We ran r2SCAN, harmonic on Au1 Rb3 Sn4 (space group Pmmn) and found that its ratio of the lowest phonon gap's upper edge to its lower (1 if there is no gap) by r2SCAN is 1.14, its zero-point energy by r2SCAN is 14.8 meV per atom and its vibrational entropy at 298 K by r2SCAN is 424.0 J/(mol K).

When Cu4(NH3)(CN2)2 (space group P6_3mc) is calculated with r2SCAN, the isochoric heat capacity (50 K) is 64 J/(mol K), the isochoric heat capacity (100 K) is 120 J/(mol K), the isochoric heat capacity (200 K) is 182 J/(mol K), the isochoric heat capacity (298 K) is 217 J/(mol K), the isochoric heat capacity (600 K) is 270 J/(mol K) and the isochoric heat capacity (1000 K) is 302 J/(mol K).

When Ag1 Al6 Ba2 Pd1 (space group R-3m) is calculated with r2SCAN, the energy above hull is 38 meV/atom, the cohesive energy is 3.66 eV/atom, the states at Fermi level is 0.23 per eV per atom, the unenhanced Sommerfeld coefficient is 5.3 mJ/(mol K²) and the density is 4.58 g/cm³.

We ran r2SCAN on Fe3 Ni2 Pd3 (space group Pmmm) and found that its energy above hull is 39 meV/atom, its cohesive energy is 4.55 eV/atom, its states at Fermi level is 0.54 per eV per atom, its unenhanced Sommerfeld coefficient is 10.24 mJ/(mol K²) and its density is 9.74 g/cm³.

We ran PBEsol+DMFT on Cu2 Ni1 (space group P-3m1) and found that its electronic heat capacity coefficient γ is 7.353 mJ/(mol K²).

We ran r2SCAN on Ir5 Pd1 (space group Cmmm) and found that its energy above hull is 91 meV/atom, its cohesive energy is 6.53 eV/atom, its states at Fermi level is 1.09 per eV per atom, its unenhanced Sommerfeld coefficient is 15.48 mJ/(mol K²), its density is 20.65 g/cm³ and its formation energy with spin-orbit coupling is 0.081 eV/atom.

We ran r2SCAN on Mg5Ni6Al (space group Immm) and found that its energy above hull is 48 meV/atom, its cohesive energy is 3.54 eV/atom, its states at Fermi level is 0.34 per eV per atom, its unenhanced Sommerfeld coefficient is 9.6 mJ/(mol K²) and its density is 5.19 g/cm³.

When C2 I1 Sr2 (space group P-1) is calculated with r2SCAN+rVV10, the energy above hull is 32 meV/atom, the cohesive energy is 4.89 eV/atom, the states at Fermi level is 0.24 per eV per atom, the unenhanced Sommerfeld coefficient is 2.80 mJ/(mol K²), the density is 4.21 g/cm³ and the formation energy with spin-orbit coupling is -0.729 eV/atom.

We ran a learned potential, harmonic, on a structure that the potential relaxed and DFT didn't on Pd1 Rb4 (space group P-3m1) and found that its ratio of the lowest phonon gap's upper edge to its lower (1 if there is no gap) by a learned potential is 1, its zero-point energy by a learned potential is 9.9 meV per atom and its vibrational entropy at 298 K by a learned potential is 316.5 J/(mol K).

We ran r2SCAN+U+rVV10 on Cl6 Cs1 W1 (space group C2/c) and found that its isochoric heat capacity (50 K) is 79.2 J/(mol K), its isochoric heat capacity (100 K) is 132.0 J/(mol K), its isochoric heat capacity (200 K) is 173.6 J/(mol K), its isochoric heat capacity (298 K) is 186.4 J/(mol K), its isochoric heat capacity (600 K) is 196.0 J/(mol K) and its isochoric heat capacity (1000 K) is 198.4 J/(mol K).

We ran PBEsol+DMFT on C1 N1 V1 Zr2 (space group C2) and found that its electronic heat capacity coefficient γ is 5.935 mJ/(mol K²).

We ran r2SCAN on Co3 La2 Sn1 (space group R-3m) and found that its energy above hull is 309 meV/atom, its cohesive energy is 4.29 eV/atom, its states at Fermi level is 0.72 per eV per atom, its unenhanced Sommerfeld coefficient is 10.20 mJ/(mol K²), its density is 7.91 g/cm³ and its formation energy with spin-orbit coupling is -0.074 eV/atom.

We ran r2SCAN+U on Bi12 Mn1 O20 (space group C2) and found that its isochoric heat capacity (50 K) is 221 J/(mol K), its isochoric heat capacity (100 K) is 396 J/(mol K), its isochoric heat capacity (200 K) is 597 J/(mol K), its isochoric heat capacity (298 K) is 693 J/(mol K), its isochoric heat capacity (600 K) is 785 J/(mol K) and its isochoric heat capacity (1000 K) is 808 J/(mol K).

When Ac4 Rh3 (space group C2/m) is calculated with r2SCAN, the energy above hull is 7 meV/atom, the cohesive energy is 5.02 eV/atom, the states at Fermi level is 0.59 per eV per atom, the unenhanced Sommerfeld coefficient is 9.80 mJ/(mol K²), the density is 9.17 g/cm³ and the formation energy with spin-orbit coupling is -0.679 eV/atom.

When Bi1 Ga4 Zn1 (space group C2/m) is calculated with r2SCAN, the energy above hull is 119 meV/atom, the cohesive energy is 2.41 eV/atom, the states at Fermi level is 0.20 per eV per atom, the unenhanced Sommerfeld coefficient is 2.82 mJ/(mol K²), the density is 7.09 g/cm³ and the formation energy with spin-orbit coupling is 0.119 eV/atom.

We ran PBEsol+DMFT on Cr3 Mo3 P4 Zr1 (space group P-6m2) and found that its electronic heat capacity coefficient γ is 31.24 mJ/(mol K²).

We ran r2SCAN on Ge1 La1 (space group Pnma) and found that its energy above hull is 14 meV/atom, its cohesive energy is 4.83 eV/atom, its states at Fermi level is 0.74 per eV per atom, its unenhanced Sommerfeld coefficient is 3.50 mJ/(mol K²) and its density is 6.51 g/cm³. In the lab, it shows a Sommerfeld coefficient of 5 mJ/(mol K²) (from the heat capacity, on a single crystal).

When ZrTaRu2 (space group P4/mmm) (+2.4% uniaxial strain along [100]) is calculated with PBEsol+DMFT, the electronic heat capacity coefficient γ is 10.224 mJ/(mol K²).

When Ag1 Ni1 Y2 (space group Amm2) is calculated with PBEsol+DMFT, the electronic heat capacity coefficient γ is 6.160 mJ/(mol K²).

When Be1 Cu2 Ge1 S4 (space group I-42m) is calculated with r2SCAN, the vibrational entropy (50 K) is 18.4 J/(mol K), the vibrational entropy (100 K) is 60.8 J/(mol K), the vibrational entropy (200 K) is 143.2 J/(mol K), the vibrational entropy (298 K) is 208.0 J/(mol K), the vibrational entropy (600 K) is 336.8 J/(mol K) and the vibrational entropy (1000 K) is 436.0 J/(mol K).

When Sc2 Sn1 Te1 (space group I4_1/amd) is calculated with r2SCAN+rVV10, the energy above hull is 36 meV/atom, the cohesive energy is 4.64 eV/atom, the states at Fermi level is 0.18 per eV per atom, the unenhanced Sommerfeld coefficient is 1.68 mJ/(mol K²), the density is 5.51 g/cm³ and the formation energy with spin-orbit coupling is -1.036 eV/atom.

When CeNiPN (space group P4/nmm) is calculated with r2SCAN, the energy above hull is 0.0 meV/atom, the cohesive energy is 5.50 eV/atom, the states at Fermi level is 0.45 per eV per atom, the unenhanced Sommerfeld coefficient is 4.20 mJ/(mol K²) and the density is 7.22 g/cm³.

When Er2 Mn3 Si5 (space group P4/mnc) is calculated with r2SCAN, the energy above hull is 0.0 meV/atom, the states at Fermi level is 0.41 per eV per atom, the unenhanced Sommerfeld coefficient is 9.7 mJ/(mol K²), the density is 6.99 g/cm³ and the net moment without 4f moments is 1.7 μB per formula unit.

We ran r2SCAN on Al3 Hf3 Ni1 Pd2 (space group P-62m) and found that its energy above hull is 4 meV/atom, its cohesive energy is 5.48 eV/atom, its states at Fermi level is 0.25 per eV per atom, its unenhanced Sommerfeld coefficient is 5.22 mJ/(mol K²), its density is 9.82 g/cm³ and its formation energy with spin-orbit coupling is -0.735 eV/atom.

When tetragonal SrCuO2 is calculated with PBEsol+DMFT, the electronic heat capacity coefficient γ is 2.800 mJ/(mol K²).

When high-temperature clinoenstatite (MgSiO3) (space group C2/c) is calculated with r2SCAN, the vibrational entropy (50 K) is 2.0 J/(mol K), the vibrational entropy (100 K) is 11.0 J/(mol K), the vibrational entropy (200 K) is 39.5 J/(mol K), the vibrational entropy (298 K) is 67.0 J/(mol K), the vibrational entropy (600 K) is 134.0 J/(mol K) and the vibrational entropy (1000 K) is 192.5 J/(mol K). When MgSiO3 (phase not stated) is measured, the standard entropy is 16.2 cal/(mol K) (298 K).

We ran PBEsol on CaZrP2 (space group R-3m) and found that its lowest optical phonon at the zone centre (negative if imaginary) is 156.7 cm⁻¹, its mean linear thermal expansion coefficient at 300 K is 9.995 10⁻⁶/K, its thermal expansion coefficient across the c axis at 300 K is 9.788 10⁻⁶/K, its thermal expansion coefficient along the c axis at 300 K is 10.41 10⁻⁶/K, its mean Grüneisen parameter at 300 K is 1.423 and its heat capacity at constant pressure at 300 K is 91.68 J/(mol K).

When Co4 Sc3 V1 (space group R-3m) is calculated with PBEsol+DMFT, the electronic heat capacity coefficient γ is 48.400 mJ/(mol K²).

When the (111) surface of Ni6Zn2N (space group Fm-3m) (4.2 Å film) is calculated with PBEsol+DMFT, the electronic heat capacity coefficient γ is 44.415 mJ/(mol K²).

When Al1 Mn2 Pd5 (space group Pbam) is calculated with r2SCAN, the energy above hull is 0.0 meV/atom, the cohesive energy is 4.45 eV/atom, the states at Fermi level is 0.23 per eV per atom, the unenhanced Sommerfeld coefficient is 4.32 mJ/(mol K²) and the density is 9.47 g/cm³.

We ran PBEsol+DMFT on L10 CoNi (space group P4/mmm) and found that its electronic heat capacity coefficient γ is 39.10 mJ/(mol K²).

When Cr3Si-type V3Ni is calculated with PBEsol+DMFT, the electronic heat capacity coefficient γ is 18.360 mJ/(mol K²).